SrVN2 in P4/nmm by r2SCAN meta-GGA → density ρ 4.97 g/cm³
KY(CO3)F2 in R3m, rhombohedral by r2SCAN meta-GGA → density ρ 3.11 g/cm³, energy above the convex hull of competing phases 77 meV atom⁻¹, atomization energy per atom 5.74 eV/atom
nickel metavanadate in C2/m, monoclinic by r2SCAN+U → ΔH_f -2.10 eV/atom
Na2BaAs2 in I4/mmm, tetragonal by HSE06 hybrid DFT → total magnetic moment per atom 0.00 μ_B/atom
ZnSe in P63mc, on the lattice of ZnS by HSE06@PBE → calculated band-gap energy 3.20 eV; vs experiment: unstrained ZnSe (wurtzite, P63mc): band gap 2.8 eV (0 K, direct)
TaSi3C4 in P3m1, trigonal by PET-OMAD-S (machine-learned potential) → lowest zone-centre optic mode frequency (negative when imaginary) 80.41 cm-1
Ce2GaB9 in Cmmm, orthorhombic by r2SCAN meta-GGA → density ρ 5.38 g/cm³, energy above the convex hull of competing phases 11 meV atom⁻¹, atomization energy per atom 6.14 eV/atom
rock-salt yttrium monosulfide in Fm-3m, cubic, ε_[110] = +2%, uniaxial by r2SCAN meta-GGA → calculated band-gap energy 0.00 eV; vs experiment: unstrained YS (Fm-3m): band gap 0 eV (a metal, no gap)
AlB2-type zirconium diboride in P6/mmm, hexagonal by r2SCAN meta-GGA → volume 10.3 Å^3/atom; vs experiment: volume 10.18 Å³/atom (diffraction)
HgAsS3 in P-1, triclinic by r2SCAN+rVV10 → ε_s 25.0
Zr2N2S in P-3m1, trigonal by PBEsol on HSE06 bands+SOC → electron mobility (directional average, 300 K) 208.3 cm²/(V s), μ_e in the basal plane at 300 K 248.4 cm²/(V s), μ_e along c at 300 K 128.2 cm²/(V s), mean mobility of electrons parallel to the strained plane at T = 300 K 248.4 cm²/(V s), electron mobility perpendicular to the strained plane at 300 K 128.2 cm²/(V s), directionally averaged hole mobility at 300 K 208.7 cm²/(V s)
Rh2Ga2Ge in P-3m1 by r2SCAN meta-GGA → total magnetic moment per atom 0.00 μ_B/atom
thallium monotelluride in I4/mcm, tetragonal by r2SCAN+rVV10, from the Fermi surface → mean plasma frequency 2.26 eV
WGeSi in I4mm, tetragonal, (001) in-plane biaxial strain of +0.75% by SevenNet-l3i5 (machine-learned potential) → volume 14.7 Å^3/atom
wurtzite zinc(II) oxide by DFT (PBE) → ΔH_f -1.42 eV/atom; vs experiment: formation enthalpy -348.28 kJ/mol (298.15 K)
cubic CsO4Cl in F-43m by r2SCAN meta-GGA → lattice parameter a 7.865 Å, density ρ 3.172 g/cm³, average nearest-neighbor distance 1.760 Å; vs experiment: a = 7.97 Å (cubic KClO4 type, form stable above about 220 C); CsO4Cl (Pnma): density 3.33 g/cm³ (277 K)
GeIr2Se2S in Pc, monoclinic by r2SCAN+rVV10, harmonic → highest lattice vibrational frequency from the r2SCAN meta-GGA 367 cm-1, softest unstable phonon frequency calculated with the r2SCAN functional (negative, or 0 if there is none) 0 cm-1, r2SCAN frequency of the lowest optical mode at Γ (negative values denote imaginary frequencies) 118 cm-1, Ge phonon band center from r2SCAN 218 cm-1, r2SCAN rms vibrational amplitude of Ge per Cartesian direction at 0 K 0.0346 Å, average force constant of the Ge atoms from the r2SCAN meta-GGA 219 N/m
CuCr2S4 in Pnnm by DFT (PBE) → volume 18.0 Å^3/atom; vs experiment: CuCr2S4 (Fd-3m): volume 16.86 Å³/atom (diffraction)
RbCuO in Cmcm by r2SCAN+rVV10 → pressure dependence of the mean index of refraction d⟨n⟩/dP 28.00 10⁻³ per GPa, stress-optical constant C_max 60.5 per TPa, highest AO figure of merit for longitudinal acoustic waves 201.85 10⁻¹⁵ s³/kg, largest Brillouin scattering figure of merit n⁷p²/ρv 1070.8 10⁻⁹ m² s/kg
alpha-SnSe in Pnma, sheet, 3 layers by rev-vdW-DF2 (remark: doubtful) → cleavage energy E_cl 0.47 J/m²
ZrNbV4 in F-43m, cubic by DFT (PBE) → ΔH_f 0.01 eV/atom
Rh3InPb2 in P-6m2, hexagonal by r2SCAN+rVV10 → current spin polarisation (positive for majority spin) 0.0 %, rms Fermi velocity 5.58 10⁵ m/s, minimum plasma energy ħω_p over all directions 2.43 eV, resistivity scaling figure of merit ρ_0 × λ 15.9 10⁻¹⁶ Ω m², ρ_0λ along the optimal transport axis 6.7 10⁻¹⁶ Ω m², worst-axis ρλ product 49.3 10⁻¹⁶ Ω m²
LaNiZn in P-62m, hexagonal by DFT (PBEsol) → lattice parameter a 7.107 Å, unit-cell parameter c 3.897 Å, density ρ 7.684 g/cm³, average nearest-neighbor distance 2.716 Å, minimum distance between any two atoms 2.534 Å; vs experiment: a = 7.285, c = 3.938 Å (single crystal, single-crystal diffraction)
LuCu2InO4 in P-3m1, trigonal by DFT (PBEsol) → total magnetic moment per atom 0.00 μ_B/atom
CaGaAlAs2 in R3m, rhombohedral by r2SCAN+rVV10, from the elastic constants → longitudinal elastic wave velocity of the polycrystalline aggregate 5.45 km/s, v_t (polycrystal) 3.26 km/s, elastic Debye temperature 375 K
Li2AlReO6 in R3, rhombohedral by at 0 K, r2SCAN → largest component of the clamped Pockels tensor 3.13 pm/V, maximum clamped electro-optic figure of merit n³r 36.6 pm/V, maximum clamped EO figure of merit n³r/ε_r (ε_r in the field direction) 1.26 pm/V
Mn2Fe3B4 in Immm by r2SCAN meta-GGA → density ρ 6.60 g/cm³, energy above the convex hull of competing phases 45 meV atom⁻¹, atomization energy per atom 5.34 eV/atom, total DOS at the Fermi energy 0.33 per eV per atom
La2SnS4 in Cc, monoclinic by HSE06 with spin-orbit coupling → calculated band-gap energy 2.36 eV
NaMnSn2S6 in P312, trigonal by DFT (PBE) → largest atomic magnetic moment 2.18 μB, saturation magnetization 0.00 T, magnitude of the spin polarisation P at the Fermi energy 0.0 %, magnetic energy difference ΔE = E_other − E_FM (lowest-energy other order) 0.0 meV per magnetic atom
Ba2SiSe4 in P21/m, monoclinic by DFT (PBE) → calculated minimum direct band gap 2.28 eV
cubic NaGeI3 by PET-OMat-S (machine-learned potential) → volume 41.6 Å^3/atom
BaMgSnS4 in Cc, monoclinic by DFT (PBE) → ΔH_f -1.20 eV/atom